Computed values

At the r2SCAN meta-GGA level, InGa3O6 in Cm shows an elastic stiffness C46 of 10.6 GPa. According to r2SCAN meta-GGA, HfTiInN in P-3m1 has an absorptive part ε_2 of the interband dielectric function averaged from 800 to 2500 nm of 30. According to r2SCAN meta-GGA, Hf2MnZn in P4/mmm has a CIELAB lightness of 76, an a* coordinate in CIELAB color space of 3, a yellowness (b*) of 3 and a CIE 1976 a,b chroma of 4. According to r2SCAN meta-GGA, a Fe2MnSi(331) slab in Fm-3m has a surface energy σ of 2.5 J/m2. As measured, ZrGeTe (tetragonal, P4/nmm) has a density of 7.66 g/cm³ (X-ray density). At the r2SCAN+rVV10 level, ZrGeTe in P4/nmm (NSP calculation) shows a ρ of 7.03 g/cc, a cohesive energy of the solid of 5.08 eV per atom and a DOS at the Fermi level of 0.183 per eV per atom. According to r2SCAN meta-GGA, KZr2(PO4)3 (KZP) in R-3c has a potassium electric field gradient (V_zz) of -2.83 ×10²¹ V/m², a η of the EFG at K of 0.00, an abs(C_Q) for K of 4.12 MHz, a highest nuclear quadrupole resonance frequency of potassium of 2.06 MHz, a zirconium electric field gradient (V_zz) of -1.82 ×10²¹ V/m² and a η of the EFG at Zr of 0.00. According to r2SCAN+rVV10 and r2SCAN, Sr2BiGaS5 in Cmc21 has an α_e of 1.51, a polaronic binding energy of a conduction electron of 43 meV, an electron polaron mass of 0.44 m_e, a hole–LO-phonon Fröhlich coupling α_h of 2.33, a polaron binding energy E_p (holes) of 67 meV and a h⁺ polaron eff. mass of 1.4 m_e. At the r2SCAN+rVV10 level, C12N2Br2F8 in P21/c shows an E above hull of 355 meV/atom, a cohesive energy of the solid of 5.17 eV per atom and a ρ of 2.58 g/cc. At the r2SCAN+rVV10 level, C4H5CuN2S3 in P21/c shows a copper electric field gradient (V_zz) of 4.02 ×10²¹ V/m², a η of the EFG at Cu of 0.96, an abs(C_Q) for Cu of 21.4 MHz and a highest nuclear quadrupole resonance frequency of copper of 12.2 MHz. According to PET-MAD-S 1.6 (machine-learned potential), Li2HgSiS2Se2 in Fmm2 has a bulk modulus B_0 of 39 GPa. At the r2SCAN meta-GGA level, Sc4IrCu3 in R-3m shows an interband imaginary permittivity ε″ at 0.5 eV of 75, an interband imaginary permittivity ε″ at 0.75 eV of 36, an interband imaginary permittivity ε″ at 1 eV of 16, an interband imaginary permittivity ε″ at 1.25 eV of 13, an interband imaginary permittivity ε″ at 1.5 eV of 9.5 and an interband imaginary permittivity ε″ at 2 eV of 9.8. At the M05 level, PbSiO4 in P2/c (in the unit cell of SnSiO4) shows a calculated direct gap E_g,dir of 4.429 eV. At the HSE06 hybrid DFT level, Ni4GaGe3 in Im-3m shows a lowest ω_opt(Γ) (< 0 if imaginary) of 61.53 1/cm. As measured, SrO (Fm-3m) has a highest zone-centre phonon of 224.2 cm⁻¹ (TO mode). According to DFT (PBEsol), SrO in P42/mnm (remark: without LO-TO splitting) has a highest-frequency Γ mode without LO–TO splitting of 436 1/cm. At the r2SCAN+rVV10 level, Sr2Ca2Bi2O in I4/mmm shows a Sr phonon band center of 105 1/cm, a Ca phonon band center of 187 1/cm, a Bi phonon band center of 76 1/cm and an O phonon band center of 277 1/cm. At the r2SCAN meta-GGA level, K3SnSe3 in P21/c shows a bulk modulus B_0 of 18 GPa.